Simulation summary

[LC-ωPBE] cubic strontium difluoride, geometry optimized with r2SCAN: theoretical bandgap energy = 14.61 eV
[r2SCAN+rVV10 with HSE06 band edges] indium(III) phosphide, Li_In, in the growth limit that most favours this defect (remark: further charges may be stable): defect formation energy of the 0 charge state for EF at the valence band edge = 2.96 eV, defect formation energy of the -1 charge state for EF at the valence band edge = 3.01 eV, defect formation energy of the -2 charge state for EF at the valence band edge = 3.19 eV
[r2SCAN+rVV10] indium(III) arsenide (100): γ_surf = 0.87 J m-2; vs measured: InAs (F-43m): surface energy = 0.43 J/m² (single crystal, (110) face, indentation)
[r²SCAN] Mg5Pt6Zn (space group #65): nearest-neighbour Mg–Pt distance = 2.69 angstrom, nearest-neighbour Pt–Zn distance = 2.69 angstrom
[HSE06 with independent particles, at long wavelengths] Rb2NaCrCl6 (space group #225): static birefringence Δn (HSE06, IPA) = 0.001, HSE06 independent-particle refractive index in the long-wavelength limit = 1.70
[r2SCAN with HSE06 band edges] GaAlO3 (space group #33), Mg_Ga, on the 4a site, fractional coordinates 0.18, 0.84, 0.19 (remark: further charges may be stable): no. of unpaired e⁻ (charge 0) = 1, no. of unpaired e⁻ (charge -1) = 0.00
[r²SCAN] La4Ag3 (space group #139): ε1 at 633 nm = -6.6, imaginary part of the dielectric constant at a wavelength of 633 nm = 19
[r²SCAN] SrVZnF6 (space group #149), Cu_i^0, vs. pure elements, 27 atoms/cell: formation energy = 3.18 eV
[r2SCAN+rVV10] HgCdTe2 (space group R3m): shear modulus of elasticity = 13.4 GPa, Young's modulus = 36.4 GPa, transverse contraction ratio = 0.36, crystallographic density Dx = 6.80 g cm⁻³, bulk modulus = 42.9 GPa, universal anisotropy = 1.2
[r²SCAN] BaAg2CuF8 (space group #82), at p = 10 GPa: net spin moment = 0.08 Bohr magnetons per atom
[r2SCAN+rVV10] Ni2Au2Se5 (space group #6): crystallographic density Dx = 8.91 g cm⁻³, ΔE vs. competing phases = 141 meV/atom, atomisation energy per atom = 3.55 eV/atom, electronic density of states at the Fermi level N(EF) = 0.29 per eV per atom
[r2SCAN+SOC] NbFeCoIn (space group F-43m): mL(Co) with spins along the c direction = 0.064 μB, μ_orb of Fe (spins ∥ a) = 0.047 μB, μ_orb of Co (spins ∥ a) = 0.066 μB
[r²SCAN] 4H-aluminium nitride, temperature: 300: phonon thermal conductivity along the c axis at 300 K from r2SCAN Boltzmann transport calculations = 207.30 W/mK; vs measured: AlN (hexagonal, P63mc): thermal conductivity = 285 W/(m K)
[MS2] cubic strontium dichloride: K0 = 38 GPa; vs measured: bulk modulus = 36.81 GPa (fluorite, 298 K, adiabatic, from single-crystal constants, Brillouin scattering elastic constants)
[r²SCAN] double hexagonal close-packed cerium metal: shear modulus of elasticity = 28.1 GPa, Young's modulus = 67.2 GPa, transverse contraction ratio = 0.20, crystallographic density Dx = 9.01 g cm⁻³, bulk modulus = 36.7 GPa, universal anisotropy = 0.50; vs measured: Ce (Fm-3m): shear modulus = 11.17 GPa (polycrystal, ultrasonic), Poisson's ratio = 0.248 (derived from other measured elastic data), density = 6.66 g/cm³ (293 K, given as specific gravity); Ce (γ, Fm-3m): bulk modulus = 21.5 GPa (298 K); Ce (γ, fcc, Fm-3m): Young's modulus = 30 GPa (298 K)
[r2SCAN+rVV10] AgCuPtS2 (space group #14): theoretical bandgap energy = 0.71 eV